- delafossite AgAlO2 (R-3m): r2SCAN+rVV10 cell volume per atom 10.9 A^3/atom [experimental value: AgAlO2 (P63/mmc): volume = 11.09 Å³/atom (diffraction)]
- KNaSiF6 (Pnma): DFT-r2SCAN cell volume per atom 13.4 A^3/atom [experimental value: volume = 13.94 Å³/atom (diffraction)]
- CdCo2P2 (I4/mmm), -0.75% biaxial strain in the (100) plane: MACE-MPA-0 (machine-learned potential) cell volume per atom 13.4 A^3/atom
- ScKTe2 (scandium potassium telluride) (P-421m): PET-OMAD-S (machine-learned potential) cell volume per atom 32.6 A^3/atom
- orthorhombic CaBr2: vdW-DF-cx cell volume per atom 32.0 A^3/atom [experimental value: volume = 32.74 Å³/atom (diffraction)]
- Sr9Ni7O21 (strontium nickel oxide) (R-3c): r2SCAN+U cell volume per atom 12.5 A^3/atom
- Na4Au2SbP (Amm2): DFT-r2SCAN cell volume per atom 23.6 A^3/atom
- Ba2MnF7 (C2/c): r2SCAN+U cell volume per atom 15.8 A^3/atom